* Na3Sc3ZrS8 (space group R-3m): HSE computed direct gap Eg^dir 2.41 eV, computed E_gap with SO coupling 2.37 eV
* Ti2VAuC (space group P4/mmm): r²SCAN unscreened free-carrier plasma energy ħω_p 2.70 eV, lowest plasmon frequency 10.80 eV, solar-weighted absorptance of an optically thick sample 47 %, daylight transmittance of a 10 nm film 19 %, average imaginary part of the interband relative permittivity (800–2500 nm) 25
* pyrite-type GeN2 (space group Pa-3): MS-PBEl volume 8.6 Å³/atom
* Ti₂CoPb (space group #216), fixed Ti₂CoAl cell: SevenNet-0 (machine-learned potential) softest optical mode frequency at q = 0 (negative if unstable) 128.0 cm-1
* Mg₃CoO₄ (space group #65), at a temperature of 300 K: r2SCAN+U grain-interior phonon thermal conductivity parallel to a at 100 nm grain size 15 W/m-K, b-axis lattice thermal conductivity of a single 100 nm grain 13 W/m-K, lattice contribution to the thermal conductivity along c within one grain of size 100 nm 17 W/m-K
* Tl₂Cu(SeO₄)₂·6H₂O Tutton's salt: r2SCAN+U EFG Vzz (Se) -1.80 ×10²¹ V/m², EFG asymmetry parameter η at the Se site 0.66
* MgZnHgO3 (space group P2/m): DFT-LDA (remark: doubtful: it includes the strain energy of another functional's geometry) formation energy -1.72 eV per atom
* Ba₆Mg₇F₂₆ (space group #71), n-type conduction: HSE06 + SOC Seebeck coefficient at 900 K and a carrier concentration of 1e+18 cm⁻³ -548 μV K⁻¹, Seebeck coefficient at 900 K and a carrier concentration of 1e+19 cm⁻³ -351 μV K⁻¹, Seebeck coefficient at 900 K and a carrier concentration of 1e+20 cm⁻³ -167 μV K⁻¹
* Na2CaPuF8 (space group I-4m2): r²SCAN local magnetic moment on Pu 3.59 μ_B
* In₃GaO₆ (space group #148), vacancy on the gallium sublattice, 3a site at (0, 0, 0): HSE (remark: further charges may be stable) (2+/+) CTL above the VBM 0.51 eV, (2+/+) CTL below the CBM 2.49 eV, (+/0) CTL above the VBM 1.52 eV, (+/0) CTL below the CBM 1.48 eV, (0/3-) CTL above the VBM 1.89 eV, (0/3-) CTL below the CBM 1.10 eV
* CdZn₄Se₂Te₃ (space group #160), under uniaxial strain of +1% in the [11̄00] direction: Stillinger-Weber (force field) volume 27.0 Å³/atom
* Co3Ni2Pt4 (space group C2/m): r2SCAN + SOC magnetocrystalline anisotropy coefficient 2.21 MJ/m³, E_MCA 0.32 meV per magnetic atom, magnetocrystalline anisotropy field μ₀H_A 6.0 T, dimensionless magnetic hardness (κ) 1.80, theoretical (BH)_max 171 kJ/m³, spin contribution to the magnetization 0.93 T
* Li₂BaMg₂Si₂ (space group #166), p-type carriers: r2SCAN + SOC (remark: The undoped crystal's own electrons and holes change the coefficient by 10 μV/K or more up to 10²⁰ per cm³ at 300 K, up to 10²⁰ at 600 K and up to 10²⁰ at 900 K, and the second set's often at heavier doping and lower temperature too. Those values, of which some even have their sign reversed, hang on the overlap, and on giving electrons and holes the same relaxation time. r2SCAN can close a real gap. HSE06 gives these bands no gap) Seebeck coefficient at 900 K and a carrier concentration of 1e+18 cm⁻³ -29 μV K⁻¹, Seebeck coefficient at 900 K and a carrier concentration of 1e+19 cm⁻³ -26 μV K⁻¹, Seebeck coefficient at 900 K and a carrier concentration of 1e+21 cm⁻³ 80 μV K⁻¹
* Ba₃Al(BO₃)₃ (space group #148), hydrogen interstitial, at the chemical potential limit most favorable to the defect: r2SCAN with HSE06 band edges defect formation energy with EF halfway between the VBM and CBM 1.81 eV
* La₄InGe₃ (space group #25): r²SCAN La 5d partial density of states at the Fermi level per eV per La atom 0.73, La 4f partial density of states at the Fermi level per eV per La atom 0.081, In 5s partial density of states at the Fermi level per eV per In atom 0.016, In 5p partial density of states at the Fermi level per eV per In atom 0.27, Ge 4s partial density of states at the Fermi level per eV per Ge atom 0.031, Ge 4p partial density of states at the Fermi level per eV per Ge atom 0.23
* Na₂Li(NH₂)₃ (space group #84): r2SCAN shifted to the HSE06 gap ordinary refractive index at 589 nm 1.64, refractive index for 589 nm light polarised parallel to the c-axis 1.62
* Mg₂RuH₆ (space group #225), under uniaxial strain of +2% in the [111] direction: HSE06+BSE 589 nm refractive index with excitonic contributions included 2.406
* TaPdPtNi (space group #129), superlattice, 1/1 stacking: WC reflectance (589 nm) 57.18 %, real refractive index (589 nm) 5.112, optical constant k at λ = 589 nm 3.225, real refractive index (193 nm) 1.369, optical constant k at λ = 193 nm 2.233
* VRuPt₂ (space group #123): r²SCAN formation energy -0.43 eV per atom
* ScMo₂O₆ (space group #136), NM calculation: r²SCAN formation energy -2.51 eV per atom
* HfZrZn₂ (space group #123): r²SCAN color coordinate L* 80, a* coordinate in CIELAB color space -2, color parameter b* 1, chroma in the CIE L*a*b* colour space 2
* V₆GaSi (space group #200): r²SCAN bulk elastic modulus 193 GPa
* Cs₃CeY₂Te₆ (space group #12): r2SCAN+rVV10 shifted to the HSE06 gap computed absorption edge offset above Eg 1.57 eV, photon energy hν at the 10 per micron onset of direct absorption 4.04 eV, α_dir(589 nm) 0.00 per μm, photovoltaic efficiency limit of a 0.5 μm film from direct optical transitions 1.9 %
* C36H42O2 (space group P-1): r2SCAN+rVV10 shifted to the HSE06 gap computed absorption edge offset above Eg 0.04 eV, photon energy hν at the 10 per micron onset of direct absorption 2.67 eV, α_dir(589 nm) 0.00 per μm, photovoltaic efficiency limit of a 0.5 μm film from direct optical transitions 5.9 %
* Zn₅Ga₂ (space group #72): r²SCAN DOS(EF) 0.27 per eV per atom
* (101) SrIrPtSn₂ surface (space group #129), a half layer of Sr termination above PtSn: r²SCAN outward displacement of the outermost Sr atoms relative to the slab centre -0.33 Å
* ZnTa2O6 (space group Imm2): r2SCAN+rVV10 volume 12.0 Å³/atom; vs lab value: ZnTa2O6 (Pbcn): volume 11.32 Å³/atom (diffraction)
* β-SrNH, n-type conduction: r2SCAN + SOC Seebeck coefficient at room temperature and a carrier concentration of 1e+18 cm⁻³ -516 μV K⁻¹, Seebeck coefficient at room temperature and a carrier concentration of 1e+19 cm⁻³ -321 μV K⁻¹, Seebeck coefficient at room temperature and a carrier concentration of 1e+20 cm⁻³ -148 μV K⁻¹, Seebeck coefficient at room temperature and a carrier concentration of 1e+21 cm⁻³ -41 μV K⁻¹
* Sc5Mg2Ni2Cu (space group P4/mbm): r²SCAN volume 19.5 Å³/atom
* BaAu₂GeSe₂S₂ (space group #5): r2SCAN+rVV10 and r2SCAN stiffness coefficient c44 12.0 GPa, stiffness coefficient c55 21.8 GPa, stiffness coefficient c66 12.0 GPa, stiffness coefficient c15 -8.0 GPa, stiffness coefficient c25 -4.9 GPa, stiffness coefficient c35 -10.4 GPa
* KCoSnO₄ (space group #10): HSE computed bandgap 4.23 eV
* Ru2GeP (space group P21/c), (210) surface: r²SCAN surface energy γ 1.77 J m⁻²